Calculated properties

amorphous Zr85La15 oxynitride with 30% N | r2SCAN+rVV10 (remark: a learned potential made the glass) | electronic dielectric constant: 5.54 | static dielectric constant: 27.3
N2SeS2O2 [C2/c, No. 15] | rVV10 | calculated band gap: 1.29 eV
bixbyite indium oxide [Ia-3, No. 206], zinc atom occupying an indium lattice site complexed with a zinc atom occupying an indium lattice site (Zn(In)–Zn(In)) | PBE0 (remark: the host may rearrange around Zn_In–Zn_In(+2); the host may rearrange around Zn_In–Zn_In(+1)) | transition level above valence band (+2/+1): 0.55 eV
MgAu2Ga [Fm-3m] | PET-MAD-S 1.6 (machine-learned potential) | volume: 17.0 Å³ per atom [experiment: MgAu2Ga (P63/mmc): volume 17.91 Å³/atom (297 K, diffraction)]
BaZn2P2 [P-3m1, No. 164] | r²SCAN | net magnetic moment: 0.00 μB per atom
corundum alumina, zirconium interstitial migration, charge state +4 | RPA+ on r2SCAN's orbitals (remark: 2 of the search's elastic bands or relaxations gave no result, which could hide a lower path; this method missed its lab check) | migration barrier (in all three dimensions): 4.42 eV
CaLaO(BO3) [Pnma, No. 62] | r²SCAN | rms displacement at 298 K (B, a): 0.079 Å | rms displacement at 298 K (B, b): 0.091 Å | rms displacement at 298 K (B, c): 0.078 Å | rms displacement at 298 K (O, a): 0.087 Å | rms displacement at 298 K (O, b): 0.116 Å | rms displacement at 298 K (O, c): 0.087 Å
Ta2NiS4 [P-3m1, No. 164] | r2SCAN+rVV10 | exfoliation energy: 25.1 meV/Å² | exfoliation energy without the dispersion term: 4 meV/Å²